DFT results

Formula & Symmetry & System & lab value & Method & Remark & Result \\
\hline
Ru(0001) bonded to Li-ended LiAlO2(101) & - & - & - & r²SCAN+rVV10 with HSE06 band edges & - & E_c − E_F at the interface 2.69 eV \\
trigonal Li3TbBi2 & P-3m1 & - & - & DFT-HSE06 & - & thermopower S (undoped, a direction, 300 K) -176 uV/K; thermopower S (undoped, a direction, 600 K) -153 uV/K; thermopower S (undoped, a direction, 900 K) -136 uV/K; Seebeck tensor component S_cc at 300 K without doping 138 uV/K; Seebeck tensor component S_cc at 600 K without doping 123 uV/K; Seebeck tensor component S_cc at 900 K without doping 116 uV/K \\
tetragonal LuAu2GaS4 & I-4 & - & - & PET-OMat-S (machine-learned potential) & - & min. optical phonon freq. at Γ (imag. as negative) -42.12 cm^-1 \\
triclinic ScPSe2S2 & P-1 & (011) surface plane, top layer Se, then S, P and Sc & - & r²SCAN+rVV10 & - & computed E_g,surf 1.62 eV \\
cubic PrRu4P12 & Im-3 & - & - & revPBE & - & enthalpy of formation -0.6 eV atom⁻¹ \\
tetragonal ZrNi5Si & P4/mmm & Pt_Ni defect (12-fold site), 1 in 20 & - & DFT-r2SCAN & - & N(E) within ~0.4 eV of E_F 0.319 states/eV per atom \\
NbRuMo2 & F-43m & - & - & mBEEF & doubtful & ⟨v_F⟩ 3.471 10⁵ m/s \\
melt-quenched amorphous AlSiO (atomic ratio Al:Si:O = 25:12.5:62.5) & - & Co_Al defect, mean over sites & - & DFT-HSE06 & this method failed its lab check; a learned potential made the glass; HSE06 spreads holes too much in silica; only 3 of 6 sites gave a value & defect U_eff, charge state 0 2.43 eV \\
Ni3(AsO4)2 & Cmce & - & - & r²SCAN+U & - & NN As–O separation 1.69 angstrom; NN Ni–O separation 2.01 angstrom \\
orthorhombic Sn4SSeTe2 & Cmmm & at 1 GPa & - & rSCAN & - & computed E_g 0.0 eV \\
rhombohedral Cr3N2 & R-3m & -0.8% uniaxial strain along [1-100] & - & DFT-PBEsol & - & N(E) within ~0.2 eV of E_F 0.734 states/eV per atom; strain energy 0.845 meV per atom; uniaxial stress (tension positive) -4.194 GPa \\
cubic Hf6Zn6N & Fd-3m & - & - & DFT-r2SCAN & - & electric field gradient (EFG) V_zz at hafnium nuclei 11.9 ×10²¹ V/m²; EFG asymmetry (Hf) 0.14; modulus of the hafnium nuclear quadrupole coupling e²Qq/h 966 MHz; highest Hf NQR frequency 207 MHz; electric field gradient (EFG) V_zz at nitrogen nuclei 0.00 ×10²¹ V/m² \\
orthorhombic La5AuSn2 & Pbam & - & - & DFT-r2SCAN & - & lightness in the CIE L*a*b* color space 76; CIELAB a* 2; color parameter b* 4; chroma (C*_ab) 4 \\
rhombohedral GeSbTe3 & R-3 & - & - & r²SCAN+rVV10 & - & computed direct band gap with SOC 0.20 eV \\
trigonal LaYSc & P3m1 & - & - & DFT-r2SCAN & - & electric field gradient (EFG) V_zz at lanthanum nuclei -5.40 ×10²¹ V/m²; EFG asymmetry (La) 0.00; modulus of the lanthanum nuclear quadrupole coupling e²Qq/h 26.9 MHz; highest La NQR frequency 5.77 MHz; electric field gradient (EFG) V_zz at yttrium nuclei 2.34 ×10²¹ V/m²; EFG asymmetry (Y) 0.00 \\
monoclinic La5YSe6 & C2/m & - & - & r²SCAN+rVV10 & - & electric field gradient (EFG) V_zz at yttrium nuclei 0.59 ×10²¹ V/m²; EFG asymmetry (Y) 0.02 \\
La2Mg4CuAu & Amm2 & - & - & DFT-r2SCAN & - & La 5d partial density of states at the Fermi level per eV per La atom 1.22; La 4f partial density of states at the Fermi level per eV per La atom 0.11; Cu 3d partial density of states at the Fermi level per eV per Cu atom 0.048; Au 5d partial density of states at the Fermi level per eV per Au atom 0.040 \\
trigonal Cs2SnAs2O6 & P-3m1 & - & - & DFT-r2SCAN & - & vibrational Helmholtz energy A_vib at 50 K 56 meV per atom; vibrational Helmholtz energy A_vib at 100 K 52 meV per atom; vibrational Helmholtz energy A_vib at 200 K 37 meV per atom; vibrational Helmholtz energy A_vib at 298 K 14 meV per atom; vibrational Helmholtz energy A_vib at 600 K -95 meV per atom; vibrational Helmholtz energy A_vib at 1000 K -296 meV per atom \\
Hf4Zn2Ga5 & P2/m & - & - & r²SCAN+SOC & doubtful: it includes the strain energy of another functional's geometry & enthalpy of formation -0.4 eV atom⁻¹ \\
triclinic C2H14F2Fe2N2O10S2 & P-1 & - & - & r²SCAN+U+rVV10 & - & nitrogen 2p occupation number per atom 3.7; mean energy of the filled nitrogen 2p states measured from the valence band edge -8.77 eV; hydrogen 1s occupation number per atom 0.5; mean energy of the filled hydrogen 1s states measured from the valence band edge -7.93 eV; iron 3d occupation number per atom 6.2; mean energy of the filled iron 3d states measured from the valence band edge -3.14 eV \\
Mg3Ni2Rh & P-3m1 & - & - & DFT-r2SCAN & - & average Bader volume per Mg atom 5.2 Å3; average Bader volume per Ni atom 20.8 Å3; average Bader volume per Rh atom 26.6 Å3 \\
Ir2Si & Fm-3m & - & - & r²SCAN+rVV10 & - & N(E) within ~0.2 eV of E_F 0.773 states/eV per atom; ⟨v_F⟩ 6.862 10⁵ m/s \\
orthorhombic Pd2B & Pnnm & - & volume = 12.47 Å³/atom (diffraction) & DFT-r2SCAN & - & atomic volume 13 Å3/atom \\
monoclinic NaPb2NpBr8 & P2/m & - & - & r²SCAN+U & - & lead 6s occupation number per atom 2.0; mean energy of the filled lead 6s states measured from the valence band edge -7.17 eV; lead 6p occupation number per atom 1.3; neptunium 6d occupation number per atom 1.7; neptunium 5f occupation number per atom 4.2; mean energy of the filled neptunium 5f states measured from the valence band edge -0.42 eV \\